DFT results

When a C_i^{0} center in Ti3HfCN3 (Amm2) (supercell size: 32 atoms) is calculated with GGA-PBEsol, the electronic DOS in a window of about ±0.4 eV centered on the Fermi energy is 0.339 states/eV per atom.
In experiments on GeS2 (P21/c), the formation enthalpy is -125 kJ/mol (at 298 K, by fluorine bomb calorimetry). When beta-GeS2 (P21/c) is calculated with vdW-DF-cx, the formation enthalpy is -0.34 eV/atom.
We ran r²SCAN on a (211)-oriented surface of Zr4Co4Si7 (I4/mmm) (spin polarization neglected) and found that its surface formation energy is 2.20 J/m².
We ran r2SCAN+U shifted to the HSE06 gap on Tl2FeP2O6 (C2/m) and found that its n(0) is 2.04, its electronic dielectric constant is 4.16, its refractive index at 589 nm is 2.09, its long-wavelength Δn is 0.023, its birefringence at a wavelength of 589 nm is 0.020 and its reciprocal dispersive power is 27.